First-principles data

NaCeSn2Cl8 (space group P-1, #2)
functional: r²SCAN+U
sodium electric field gradient (Vzz): 0.26 ×10²¹ V/m²
η of the EFG at Na: 0.99
magnitude of CQ(Na): 0.663 MHz
highest ν_NQR(Na): 0.382 MHz
tin electric field gradient (Vzz): -10.8 ×10²¹ V/m²
η of the EFG at Sn: 0.16

YRuSi2 (space group P21/m, #11)
functional: r²SCAN
λ at the reflectance dip: 440 nm
reflectance at the local minimum of the reflection spectrum: 39 %

A15 Nb3Si, -1.5% biaxial strain in the (001) plane
functional: OFR2
average volume per atom: 16.0 A^3/atom
measured: unstrained Nb3Si (Pm-3m): volume = 18.79 Å³/atom (diffraction)

MoSeS (space group P63/mmc, #194), random solid solution
functional: r²SCAN+rVV10
mixing enthalpy: 2.4 meV per atom
mixing enthalpy interaction parameter: 0.014 eV per shared site
density: 5.89 g/cm³
excess volume relative to Vegard's law: 0.6 %

Ti3Ir2Pt (space group P4/mmm, #123), +2.4% biaxial strain in the (001) plane
functional: r²SCAN
unit cell dimension a: 2.957 Å
c lattice constant: 10.51 Å
density: 13.06 g/cm³
average distance from each atom to its closest neighbor: 2.710 Å
minimum distance from Pt to its nearest neighbors: 2.789 Å
longest Pt–neighbour distance in the first coordination sphere: 2.957 Å

InP/Hg0.3125Cd0.6875S0.5625Se0.4375 heterojunction, strained to InP (110)
functional: HSE06 with spin–orbit coupling
remark: this method failed a lab check: barrier for electrons
CBO (Hg0.3125Cd0.6875S0.5625Se0.4375 − InP): -0.553 eV

EuZnGa2 (space group Cmcm)
functional: MACE-MPA-0 (machine-learned potential)
average volume per atom: 20.6 A^3/atom

Sc8O3N5 (space group R-3m, #166)
functional: r²SCAN
enthalpy of formation: -2.65 eV per atom